Calculations on melt-quenched amorphous ZrTaCu (atomic ratio Zr:Ta:Cu = 48:33:19) with r2SCAN (remark: a learned potential made the glass) yield a density of 9.852 g cm⁻³, a CN_avg of 12.343, an average bond length d_avg of 3.028 angstrom and a formation energy E_f of 0.108 eV atom⁻¹.

Calculations on triclinic lanthanum hypophosphite (La(H2PO2)3) (P-1, triclinic) with r2SCAN yield a phosphorus 3p occupation number per atom of 1.9, an occupied P 3p band center relative to the valence band maximum of -4.87 eV, an oxygen 2p occupation number per atom of 4.9 and an occupied O 2p band center relative to the valence band maximum of -2.30 eV.

Calculations on monoclinic RbTiI3 (C2/m, monoclinic) with r2SCAN+U+rVV10 yield a computed electronic band gap of 1.95 eV.

Calculations on C on N's site in ScAlN2 (Pmc21) (site 2a at 0 0.18 0.56, in the growth that favours it most) with r2SCAN with HSE06 band edges yield a charge-state +1 formation energy (EF at the VB maximum) of 0.57 eV, a charge-state 0 formation energy (EF at the VB maximum) of 1.52 eV and a charge-state -1 formation energy (EF at the VB maximum) of 3.17 eV.

With r2SCAN+rVV10, we obtain for monoclinic C9H12N2O5 (P2_1, monoclinic) a convex hull distance ΔE_hull of 161 meV atom⁻¹, a cohesive energy (E_coh) of 4.80 eV atom⁻¹ and a density of 1.72 g cm⁻³.

With LAK, we obtain for cubic KRuO3 (Pm-3m, cubic) a mean atomic volume of 12.0 Å^3/atom.

With r2SCAN+rVV10, we obtain for rhombohedral KDyS2 (R-3m, rhombohedral) (T = 300 K) a lattice thermal conductivity along the a axis within a single 100 nm grain of 4.6 W m⁻¹ K⁻¹, a grain-interior phonon thermal conductivity parallel to b at 100 nm grain size of 4.6 W m⁻¹ K⁻¹ and a κL along c in a single 100 nm grain of 1.7 W m⁻¹ K⁻¹.

Experiment gives PbCO3 (Pnma) a volume of 13.54 Å³/atom (diffraction). Calculations on aragonite-type lead carbonate with PET-MAD (a learned potential that was trained on r2SCAN), at its own relaxed structure and not DFT's yield a mean atomic volume of 13.6 Å^3/atom.

Calculations on orthorhombic trifluorosulfonium tetrafluoroborate ((SF3)(BF4)) (Pnma, orthorhombic) with r2SCAN+rVV10 shifted to the HSE06 gap yield a refractive index along the a axis at 589 nm of 1.41, a refractive index along the b axis at 589 nm of 1.47 and a refractive index at 589 nm for light polarized along c of 1.48.

Calculations on a Vac_Zn center in triclinic ZnIn2TeSe3 (P1, triclinic) with r2SCAN+rVV10 with HSE06 band edges yield a 0–0 transition energy for electron capture starting from charge state -1 of 0.70 eV, a reorganization energy for electron capture by the q = -1 defect of 0.28 eV, a mean energy of the phonons coupled to electron capture by a center of charge -1 of 18 meV, a S (Huang–Rhys, lower bound) for e⁻ capture at q = -1 of 15.6, a configuration-coordinate crossing-point barrier for electron capture by the -1 charge state of 0.16 eV and a luminescence band maximum for radiative capture of an electron by the defect with charge -1 of 0.42 eV.

Calculations on Zn2WO5 (C2) with r2SCAN yield a net magnetic moment μ of 0.00 Bohr magnetons per atom.

Calculations on a Cl_O center in monoclinic TmMoO4F (C2/m, monoclinic) (4i, frac. coords. 0.26 0 0.45, growth conditions minimizing the defect's E_form) with r2SCAN with HSE06 band edges (remark: further charges may be stable) yield a charge-state +1 formation energy (EF at the VB maximum) of -1.54 eV and a charge-state 0 formation energy (EF at the VB maximum) of 2.07 eV.

With r2SCAN+U, we obtain for orthorhombic NaCaMnO4 (Cmcm, orthorhombic) a mean atomic volume of 13.6 Å^3/atom.

With HSE06, we obtain for BaP4O11 (P21/c) a computed electronic band gap of 7.11 eV.

With r2SCAN with HSE06 band edges, we obtain for tin/gallium antimonide (100) (remark: this method failed a lab check: a barrier's change between two contacts on one III–V crystal; this method failed a lab check: a barrier's change between two nitrides or other such compounds on Si or Ge) an electron barrier height of 0.119 eV and a hole barrier height of 0.418 eV.

With r2SCAN+rVV10, we obtain for orthorhombic CdInSbTe (Pca2_1, orthorhombic) a density of 5.71 g cm⁻³, a signed distance to the hull of all other phases (positive above) of 22 meV atom⁻¹ and a cohesive energy (E_coh) of 2.66 eV atom⁻¹.